Calculated properties

Formula, Symmetry, System, Theory, Remark, Result, lab value
C12H10Cl2HgN2O4, P-1, -, r2SCAN+rVV10, -, shear modulus 6.6 GPa; E-modulus 17.5 GPa; Poisson's coefficient ν 0.34; crystal density 2.55 g cm⁻³; incompressibility K 14.8 GPa; A_U 5.9, -
(NH4)2ReCl6, Fm-3m, -, r2SCAN+rVV10, -, E above hull 0.0 meV atom⁻¹; cohesive energy 3.41 eV per atom; crystal density 3.09 g cm⁻³; spin-orbit-corrected formation energy per atom -0.810 eV per atom, formation enthalpy -1056 kJ/mol
Mg3HfZr intermetallic, P6_3mc, -, r2SCAN, -, volume-normalized absorption cross section of a small nanosphere in water (400–700 nm) 15 μm²/μm³; volume-normalized absorption cross section of a small nanosphere in water (700–1350 nm) 3.7 μm²/μm³, -
YbRu intermetallic, Pm-3m, -, r2SCAN, -, unscreened plasma energy of the conduction electrons 6.49 eV; first (lowest) plasmon energy 12.04 eV; plasmonic quality factor −ε_1/ε_2 at 633 nm 0.58; percentage of solar radiation absorbed by an opaque slab 32 %; visible light transmittance of a 10 nm film 37 %; ⟨ε_2^inter⟩ (800–2500 nm) 29, -
FeOF, P42/m, -, HSE06, -, computed VBM–CBM gap 3.79 eV, -
rock salt zirconium carbide, Fm-3m, Sn in dilute solid solution, r2SCAN, it replaces Zr, dissolution enthalpy under solute-saturated conditions 3.92 eV; volume difference relative to the pure host 0.8 Å³ per solute atom, -
LaTiTeO6, P312, -, r2SCAN, -, absolute value of the nuclear quadrupole coupling constant of oxygen 5.10 MHz; highest pure quadrupole resonance frequency of oxygen 1.51 MHz, -
KCdAsF6, P312, -, r2SCAN, -, E above hull 152 meV atom⁻¹; cohesive energy 3.51 eV per atom; crystal density 3.57 g cm⁻³, -
ordered RhIn0.75Al0.25, P2/m, -, r2SCAN, -, bulk elastic modulus 176 GPa, -
C26H32N2, P-1, -, r2SCAN+rVV10, -, valence-band separation E_v1 − E_v2 0.15 eV, -
AgTi5 intermetallic, P-6m2, -, PBEsol, -, ħω_p (directional average) 2.824 eV; intraband plasma energy for polarisation parallel to the basal plane 3.350 eV; c-axis Drude plasma frequency 1.216 eV; mean ρ_0 × λ over crystal directions 15.29 10⁻¹⁶ Ω m²; ρ_0λ within the basal plane 10.93 10⁻¹⁶ Ω m², -
ScRh5 intermetallic, Cmmm, -, r2SCAN, -, shortest Rh–Rh bond length 2.67 angstrom; first-neighbor distance r(Sc–Rh) 2.71 angstrom, -
sulfuric acid monohydrate, P2_1/c, -, r2SCAN+rVV10, -, electric field gradient (EFG) V_zz at sulfur nuclei 4.25 ×10²¹ V/m²; S-site field-gradient asymmetry parameter 0.27; absolute value of the nuclear quadrupole coupling constant of sulfur 7.13 MHz; highest pure quadrupole resonance frequency of sulfur 3.61 MHz, -
4H-silicon carbide, -, "Be_C, on the 2a site, fractional coordinates 0, 0, 0.19", DD-RSH-CAM, further charges may be stable, "E_ZPL (hole capture, initial charge -1) 1.87 eV; reorganization energy for hole capture by the q = -1 defect 0.40 eV; mean phonon energy of the q → q + 1 hole-capture transition with q = -1 83 meV; Huang–Rhys factor (lower bound) for hole capture in the -1 charge state 4.8; classical hole capture barrier from the configuration coordinate diagram (initial charge -1) 1.36 eV; free-to-bound emission peak (radiative hole capture, initial q = -1) 1.47 eV", -
Ag6CdGe (silver cadmium germanide), P4/mmm, -, PBEsol, -, average volume per atom 17.0 Å³/atom, -
RbCu2VS4 (rubidium copper vanadium sulfide), Ama2, -, r2SCAN-L, -, computed minimum direct band gap 1.320 eV, band gap 1.45 eV (optical measurement)